DFT results

Task: estimate the r²SCAN, quasi-harmonic to first order result for La₂Ga₂Sn₃ intermetallic (space group C2/m, monoclinic).
Answer: direction-averaged linear expansion coefficient αL(300 K) computed with the r2SCAN functional 14.54 ppm/K, linear thermal expansivity α averaged from 300 K to 1000 K using the r2SCAN meta-GGA 15.1 ppm/K, mode-averaged Grüneisen parameter at 300 K calculated with the r²SCAN functional 1.52 and αV BT (300 K, r²SCAN) 2.25 MPa/K

Task: estimate the r²SCAN, quasi-harmonic to first order result for antiperovskite Sc₃InC (space group Pm3̄m, cubic).
Answer: direction-averaged linear expansion coefficient αL(300 K) computed with the r2SCAN functional 8.05 ppm/K, linear thermal expansivity α averaged from 300 K to 1000 K using the r2SCAN meta-GGA 9.0 ppm/K, mode-averaged Grüneisen parameter at 300 K calculated with the r²SCAN functional 1.29 and αV BT (300 K, r²SCAN) 2.47 MPa/K

Q: What does r²SCAN, quasi-harmonic to first order give for SrZrO3 (space group Pnma)?
A: The direction-averaged linear expansion coefficient αL(300 K) computed with the r2SCAN functional is 8.0 ppm/K, the linear thermal expansivity α averaged from 300 K to 1000 K using the r2SCAN meta-GGA is 9.1 ppm/K, the mode-averaged Grüneisen parameter at 300 K calculated with the r²SCAN functional is 1.55, the αV BT (300 K, r²SCAN) is 3.78 MPa/K, the αa (300 K, r2SCAN) is 1.2 ppm/K and the coefficient of thermal expansion αb in the b direction at 300 K calculated with r2SCAN is 11.1 ppm/K.
When SrZrO3 (Pnma) is measured, the linear thermal expansion coefficient is 8.77 10⁻⁶/K (295 K, compiled room-temperature measurements) and the linear thermal expansion coefficient is 9.69 10⁻⁶/K (mean coefficient, undoped, dilatometry).